DFT results

Calculations on ordered In0.5Ga1.5Sn in Cmcm, No. 63 with r²SCAN yield an electronic density of states at the Fermi level N(E_F) of 0.42 per eV per atom. Calculations on Sc2ZrCu9 in R-3m, No. 166 with r²SCAN yield an electronic density of states at the Fermi level N(E_F) of 0.79 per eV per atom. Calculations on a Sr vacancy defect in SrLaAgSe2S in Cmcm, No. 63 (under the most favorable growth conditions for the defect) with r2SCAN+rVV10 with HSE06 band edges yield an energy of defect formation with the Fermi level at the gap centre of 1.06 eV. Calculations on Hf3TaNi2 in Fmm2, No. 42 with SevenNet-0 (machine-learned potential) yield a softest optical mode frequency at q = 0 (negative if unstable) of 63.57 1/cm. With r²SCAN, we obtain for Ba3AgZn3 in C2/m, No. 12 a ΔH_f of -0.19 eV atom⁻¹. With HSE06+D3, we obtain for sulvanite-type Cu3NbS4 a unit-cell parameter a of 5.411 Å. When Cu3NbS4 (P-43m) is measured, a = 5.5 Å (X-ray diffraction). Calculations on C7H7ClN2O3 in C2/c, No. 15 with r2SCAN+rVV10 shifted to the HSE06 gap yield a direct optical absorption onset E_onset at 1 μm⁻¹ of 3.15 eV, a calculated absorption edge offset above E_g of 0.04 eV, a direct optical absorption onset E_onset at 10 μm⁻¹ of 3.94 eV, an absorption coefficient at 589 nm from direct transitions of 0.00 per μm and an ideal solar cell efficiency η (thickness L = 0.5 μm, direct absorption) of 3.1 %. With r²SCAN, we obtain for Cd3SiO5 in P4/nmm, No. 129 a ΔH_f of -1.89 eV atom⁻¹. Calculations on Cr6Al2GaC3 in C2/m, No. 12 with MS-PBEl yield a net spin moment of 0.41 μ_B/atom. Calculations on Sc2Mg2Ag2AuZn(001) surface in P-4m2, No. 115 (outermost layer AgZn, subsurface ScMg and, on the other side, outermost layer ScMg, subsurface AgAu) with r²SCAN yield an average surface energy of the two slab faces of 1.36 J m-2 and a mean direction-averaged surface stress (tensile positive) of 1.2 N/m. Calculations on Ca2SnO4 in Pbam, No. 55 (-1.5% isotropic strain within the (001) plane) with HISS (remark: without LO-TO splitting) yield a top zone-centre optical mode of 681 1/cm. With r2SCAN+rVV10, we obtain for half-Heusler ThNiSn an atomic volume of 23.3 A^3/atom. Experiment gives ThNiSn (F-43m) a volume of 23.35 Å³/atom (diffraction). With r2SCAN + SOC, we obtain for holes in ordered HgTe0.8S0.2 in R3m, No. 160 (remark: The undoped crystal's own electrons and holes change the coefficient by 10 μV/K or more up to 10¹⁹ per cm³ at 300 K, up to 10²⁰ at 600 K and up to 10²⁰ at 900 K, and the second set's often at heavier doping and lower temperature too. Those values, of which some even have their sign reversed, hang on the gap, and on giving electrons and holes the same relaxation time. r2SCAN usually makes a gap too narrow) a thermoelectric power (TEP) at 600 K with doping of 1e+19 per cubic centimetre of 34 μV/K, a thermoelectric power (TEP) at 600 K with doping of 1e+20 per cubic centimetre of 127 μV/K and a thermoelectric power (TEP) at 600 K with doping of 1e+21 per cubic centimetre of 51 μV/K. Calculations on a Ca vacancy defect in CaPdP2O7 in Imma, No. 74 (under the most favorable growth conditions for the defect) with r2SCAN with HSE06 band edges (remark: further charges may be stable) yield an E_f(q = -2, E_F = E_VBM) of 3.23 eV. With r²SCAN, we obtain for CuAu-ordered Ga0.5Al0.5As an ε_∞ of 9.66. Calculations on La3BeTiS7 in P63, No. 173 with HSE yield a calculated lowest direct bandgap of 1.63 eV. Calculations on HfZr2Ni4Bi2Sb2 in I-42m, No. 121 with r²SCAN yield a nearest-neighbour Ni–Sb distance of 2.58 Å, a nearest-neighbour Zr–Ni distance of 2.59 Å, a nearest-neighbour Hf–Ni distance of 2.61 Å and a nearest-neighbour Ni–Bi distance of 2.70 Å. Calculations on SrO2 in Immm, No. 71 with MACE-MPA-0 (machine-learned potential) yield an atomic volume of 15.7 A^3/atom. As measured, SrO2 (I4/mmm) has a volume of 13.76 Å³/atom (diffraction). With r2SCAN+rVV10, we obtain for ZnHSe in C2/m a mean Zn Bader volume of 13.9 Å³, a mean H Bader volume of 9.7 Å³ and a mean Se Bader volume of 33.8 Å³. With GGA-PBEsol, we obtain for NbF5 in C2/m (remark: it relaxed far from the starting structure) an atomic volume of 18.9 A^3/atom. As measured, NbF5 (C2/m) has a volume of 14.72 Å³/atom (diffraction). Calculations on CsPuTeO6 in Imma, No. 74 with r²SCAN yield an effective electron mass in the b direction of 1.1 m₀, an electron m* (∥ c) of 20 m₀ and an electron m* (∥ a) of 43 m₀. Calculations on Mg6ZnCrO8 in P4/mmm with r2SCAN+U yield a bare intraband plasma frequency ħω_p of 1.85 eV, a lowest unscreened intraband plasma energy over electric-field directions of 0.72 eV, a lowest plasmon energy of 1.45 eV, an optical transparency window width ΔE above the plasmon of 4.34 eV, an α_s (opaque sample) of 82 % and a daylight transmittance of a 10 nm film of 98 %. With r²SCAN, we obtain for Ba3TiO5 in I4/mcm a splitting of the top two valence bands of 0.00 eV. With r²SCAN, we obtain for NdAu2In in Fm-3m, No. 225 a second-order elastic constant C11 of 115 GPa, a second-order elastic constant C12 of 82.1 GPa and a second-order elastic constant C44 of 20.8 GPa.